DFT results

We ran BEEF-vdW on L12 CrPt3 (Pm-3m) (-0.75% biaxial strain in the (001) plane) and found that its volume is 15 Å³ per atom. In the lab, unstrained CrPt3 (Pm-3m) shows a volume of 14.52 Å³/atom (diffraction).

When 9R-ZnS (R3m) is calculated with PET-OMAD-S (machine-learned potential), the volume is 19 Å³ per atom. As measured, ZnS (8-layer polytype, P63mc) has a volume of 19.71 Å³/atom (diffraction).

When Sr2AlGe3 (Pnma) is calculated with PBEsol, the volume is 25 Å³ per atom.

We ran r²SCAN on Sr3N2 (Ia-3) and found that its volume is 23 Å³ per atom.

We ran MS1 on PdNiSb (F-43m) and found that its volume is 17 Å³ per atom.

When Ba2BiO4 (I4/mmm) is calculated with r²SCAN, the volume is 18 Å³ per atom.

When Ba12Pt2Bi5 (C2/m) is calculated with r2SCAN+rVV10, the volume is 49 Å³ per atom.

When 1T-SnSe2 (P-3m1) is calculated with PBE, the volume is 30 Å³ per atom. In experiments on it, the volume is 25.64 Å³/atom (diffraction).

When Ti2ZnGa (P4/mmm) is calculated with r²SCAN, the volume is 16 Å³ per atom.

When CsCdYF6 (P312) is calculated with HSE06, the volume is 22 Å³ per atom.

We ran r²SCAN on Ce3InS6 (P2_12_12) and found that its volume is 23 Å³ per atom.

When RbCuC2 (P42/mmc) is calculated with HSE06, the volume is 26 Å³ per atom. Experiment gives it a volume of 25.13 Å³/atom (diffraction).

When ZrTiMoPd (F-43m) is calculated with r²SCAN, the volume is 17 Å³ per atom.

When ZnO2 (Pa-3) (+1.5% uniaxial strain along [111]) is calculated with HSE06, the volume is 10 Å³ per atom.

We ran r²SCAN on Sc6In5Ga (Cmmm) and found that its volume is 22 Å³ per atom.

We ran PET-OMat-S (machine-learned potential) on VMnAl2 (F-43m) and found that its volume is 13 Å³ per atom.